K2OsBr6 (Fm-3m): calculated and measured properties

Lattice constant a
- expt.: 10.37 Å (I1_1 type, cubic)
- expt.: 10.32 Å (K2PtCl6 type (J1_1))
- expt.: 10.3 Å (K2PtCl6 type)
- calculated, GGA-PBEsol: 10.21 Å
- calculated, r²SCAN: 10.35 Å

Volume
- expt.: 30.35 Å³/atom (diffraction)
- calculated, LDA: 27.26 Å³/atom
- calculated, GGA-PBEsol: 29.53 Å³/atom
- calculated, GGA-PBE: 32.5 Å³/atom
- calculated, MACE-MPA-0 (machine-learned potential): 33.7 Å³/atom
- calculated, r²SCAN: 30.76 Å³/atom
- calculated, PET-OMat-S (machine-learned potential): 32.58 Å³/atom